Simulation summary

Y2RuZn16 [R3m]; DFT-r2SCAN; computed energy gap 0.0 eV
Hf2CoPt9 [P4/mmm]; r2SCAN + SOC; orbital moment μ$_L$ of Co for b-axis magnetisation 0.067 μ_B
tetragonal PdZnF$_4$ [I$\bar{4}$]; DFT-r2SCAN; closest Zn–F contact distance 1.91 Å; closest Pd–F contact distance 1.98 Å
wurtzite GaN [P63mc]; DFT-PBEsol; minimum optical phonon frequency ω$_{min}$ at the Γ point (imaginary modes negative) 137.9 cm⁻¹; κ$_l$,avg (300 K) 224.1 W/(m·K); lattice thermal conductivity perpendicular to the c axis at 300 K 226.1 W/(m·K); lattice thermal conductivity parallel to c (300 K) 220.0 W/(m·K); orientation-averaged phonon thermal conductivity at 300 K for isotopically pure material 303.9 W/(m·K) [observed: thermal conductivity 210 W/(m K) (300 K), thermal conductivity 2 W/(cm K) (single crystal, 1e+18 carriers per cm³, in the basal plane, 298 K, n-type, laser flash), thermal conductivity 2 W/(cm K) (single crystal, 1e+18 carriers per cm³, along c, 298 K, n-type, laser flash)]
orthorhombic Ga$_2$MnBa$_4$S$_6$F$_4$ [Cmce]; DFT-r2SCAN; dν/dP of the highest-wavenumber mode 5.9 cm-1/GPa; −d ln ω$_{max}$/d ln V 0.78; minimum mode Grüneisen parameter γ$_{min}$ (ω ≥ 50 cm-1) 0.5; bulk modulus (K) 53 GPa
monoclinic CaCrP$_2$O$_8$ [C2/m]; r2SCAN + SOC; magnetocrystalline anisotropy energy per unit volume 0.17 MJ/m³; magnetocrystalline energy 0.15 meV per magnetic atom; spin magnetisation 0.17 T
Ti2AlC [R-3m]; DFT-r2SCAN; bare conduction-electron plasma energy E$_p$ 3.72 eV; lowest of the three principal unscreened plasma energies 1.98 eV; energy of the lowest-lying plasmon 16.48 eV; fraction of incident sunlight absorbed by an opaque specimen 47 %; daylight transmission at 10 nm thickness 22 %; hyperbolic window width 0.00 eV
AgRhF4 [P21/c], holes; HSE06 + SOC; Seebeck coefficient S at T = 300 K and doping concentration 1e+18 cm⁻³ 629 μV/K; Seebeck coefficient S at T = 300 K and doping concentration 1e+19 cm⁻³ 432 μV/K; Seebeck coefficient S at T = 300 K and doping concentration 1e+20 cm⁻³ 240 μV/K; Seebeck coefficient S at T = 300 K and doping concentration 1e+21 cm⁻³ 87 μV/K
orthorhombic Cu$_4$Er$_3$Si$_4$ [Immm]; DFT-r2SCAN; λ 0.18; share of the total EPC constant due to the three lowest-frequency phonon branches 15 %; superconducting T$_c$ without 4f moments 0.00 K; T$_c$ (anisotropic gap, no 4f moments) 0.00 K; γ (with electron-phonon mass enhancement) 6.3 mJ/(K² mol of formula units); total DOS at the Fermi level (both spins) 0.21 per eV per atom
orthorhombic RhCeSb [Pnma]; DFT-r2SCAN; 11 component of the elastic stiffness tensor in Voigt notation 131 GPa; 12 component of the elastic stiffness tensor in Voigt notation 60.2 GPa; 13 component of the elastic stiffness tensor in Voigt notation 62.8 GPa; 22 component of the elastic stiffness tensor in Voigt notation 161 GPa; 23 component of the elastic stiffness tensor in Voigt notation 109 GPa; 33 component of the elastic stiffness tensor in Voigt notation 157 GPa
PtAu5 [Cmmm], -1.2% biaxial strain in the (100) plane; DFT-HSE06; minimum optical phonon frequency ω$_{min}$ at the Γ point (imaginary modes negative) 66.62 cm⁻¹
monolayer ZrNI stacked on monolayer MoSSe; r2SCAN+rVV10; interfacial binding energy (E$_b$) 16.1 meV/Å²; interlayer distance 3.66 Å; interfacial dipole shift -0.0751 eV